| Compound | Symmetry | Case | Theory | Remark | Result | observed |
|---|---|---|---|---|---|---|
| Cs2Na2Mg4As3P | I4mm | at 4 GPa | PBEsol | - | calculated smallest direct gap 1.129 eV | - |
| β-Ga<sub>2</sub>O<sub>3</sub> | - | Co<sub>i</sub> diffusion, q=+1, unpaired electrons: 2 | RPA+ on r2SCAN's orbitals | this method missed its lab check | migration barrier (along [0 1 0]) 0.09 eV | - |
| Pb2Se5 | P1 | neutral Pb vacancy, Pb-rich | r2SCAN+rVV10 | - | defect formation energy 1.69 eV | - |
| Na<sub>5</sub>Hf<sub>2</sub>F<sub>13</sub> | C2/m, No. 12 | Sc replacing Hf | HSE06 | further charges may be stable | transition level above valence band (0/-1) 1.89 eV; transition level below conduction band (0/-1) 7.13 eV | - |
| NbN | Pm-3m | - | LDA | - | volume 12.3 Å³/atom | NbN (Fm-3m): volume 10.50 Å³/atom (diffraction) |
| InVO4 | I41/a | - | rMS-RPBEl | - | hole mass (harmonic mean over directions) 1.856 m_e | - |
| LaSn3S6 | P21/m | - | r2SCAN+rVV10 | - | nearest neighbours (Sn–S) 2.48 Å; nearest neighbours (La–S) 2.91 Å | - |
| Mg<sub>10</sub>AuBi<sub>4</sub> | I4/m, No. 87 | - | r2SCAN+rVV10 | - | elastic constant (C11) 46.5 GPa; elastic constant (C12) 38.1 GPa; elastic constant (C13) 36.4 GPa; elastic constant (C33) 48.1 GPa; elastic constant (C44) 8.7 GPa; elastic constant (C66) 10.3 GPa | - |
| P42/mnm RuO2(100) on Fm-3m CaF2(110) | - | - | r2SCAN+rVV10 | this method failed a lab check: work of separation | work of separation 0.730 J/m² | - |
| Hf<sub>5</sub>TaC<sub>6</sub> | C2/m, No. 12 | dilute limit of Sr doping | r2SCAN | it replaces Hf; with a chemical potential of -2.21 eV for the replaced atom | heat of solution from its element 3.72 eV | - |
| KTaO<sub>3</sub>/Ca<sub>x</sub>Pb<sub>1−x</sub>HfO<sub>3</sub> (x = 0.5), pseudomorphic on KTaO<sub>3</sub>(001) | - | - | a dielectric-dependent hybrid + spin-orbit coupling | this method failed a lab check: barrier for electrons | electron barrier from the first layer into the second 1.701 eV | - |
| NbFe<sub>2</sub>Ru | F-43m, No. 216 | ruthenium-99 Mössbauer spectra | r2SCAN | - | isomer shift against Ru metal (Ru) 0.05 mm/s; quadrupole coupling (Ru) 0.00 mm/s | - |